{"compound": "Bi3Ni2Hf2", "space_group": "R3m, No. 160", "method": "r²SCAN with spin-orbit coupling", "mean spin-splitting energy ⟨ΔE⟩ at EF (r²SCAN) [meV]": 116}
{"compound": "GaP", "system": "+2.4% equibiaxial strain in (001), other strain components zero", "method": "revPBE", "remark": "doubtful", "me* [m_0]": 0.10, "measured": "GaP (F-43m): electron mass = 0.25 m_e (n-type, cyclotron mass, B along [100], pulsed-field cyclotron resonance)"}
{"compound": "CdHg2", "space_group": "I4/mmm, No. 139", "method": "r²SCAN", "average interband ε2 from 800 to 2500 nm": 37.7, "volume-normalized absorption cross-section of a small spherical particle in water, averaged over λ = 700–1350 nm [μm² per μm³]": 2.9, "volume-normalized absorption cross-section of a small spherical particle in water, averaged over λ = 400–700 nm [μm² per μm³]": 13.3}
{"compound": "K2AsF5", "space_group": "Cmcm, No. 63", "method": "r²SCAN", "net magnetic moment μ [μ_B/atom]": 0.00}
{"compound": "ZnMgO2", "space_group": "P-4m2, No. 115", "system": "+1.6% equibiaxial strain in (100), other strain components zero", "method": "HSE06@PBE", "calculated band gap Eg [eV]": 3.58, "measured": "ZnMgO2 (alloy, P63mc): band gap = 4.5 eV (film)"}
{"compound": "Ga2Ni", "space_group": "Fm-3m, No. 225", "method": "the RPA on formation and cohesion (on PBEsol's orbitals)", "compound formation energy from RPA total energies [eV atom⁻¹]": -0.30}
{"compound": "In4MoS2", "space_group": "P3m1, No. 156", "method": "r²SCAN+rVV10, from the Fermi surface", "mean free-carrier plasma frequency ωpl [eV]": 5.56}
{"compound": "In2CaAs2", "space_group": "P63/mmc, No. 194", "method": "r²SCAN", "average volume per atom [Å^3/atom]": 26.8}
{"compound": "Cd2PCl2", "space_group": "C2/m, No. 12", "system": "spin-unpolarized", "method": "r²SCAN", "ρ_calc [g/cm³]": 4.46, "cohesive energy of the solid [eV atom⁻¹]": 2.51}
{"compound": "GeBr2", "space_group": "Pmn21, No. 31", "method": "HSE", "calculated minimum vertical gap between the valence and conduction bands [eV]": 2.65}
{"compound": "GaAs, doped with 10^17.05 cm⁻³ Mg, grown at 800 °C with anion share 0.7", "method": "VASP (PBEsol)", "decimal logarithm of the hole number density per cubic centimetre": 17.05, "EA − EV [eV]": 0.0202, "log₁₀ of the solubility C_sol in cm⁻³": 19.68, "dopant supersaturation [eV]": -0.770}
{"compound": "LiBO2", "space_group": "Cmc21", "method": "HSE", "calculated minimum vertical gap between the valence and conduction bands [eV]": 6.99, "ρ_calc [g/cm³]": 2.14, "measured": "LiBO2 (P21/c): optical gap = 7.56 eV (vacuum-UV transmission cutoff), density = 2.223 g/cm³ (298 K)"}
{"compound": "La4BiO4Br", "space_group": "Imma", "method": "HSE", "calculated band gap Eg [eV]": 2.08}
{"compound": "CoPS", "space_group": "Pmn21, No. 31", "method": "Slack's formula on r²SCAN's elastic constants", "lattice thermal conductivity estimated with the Slack equation at 300 K [W/m-K]": 70.5}
{"compound": "Ca2BeCrN4", "space_group": "I-4", "method": "r²SCAN+rVV10", "net magnetic moment μ [μ_B/atom]": 0.00}
{"compound": "Sn2ZrBa3O9", "space_group": "P4/mmm, No. 123", "system": "cell parameters taken from Ba3ZrTi2O9", "method": "GGA-PBEsol", "calculated lowest direct band-gap energy E_dir [eV]": 2.599}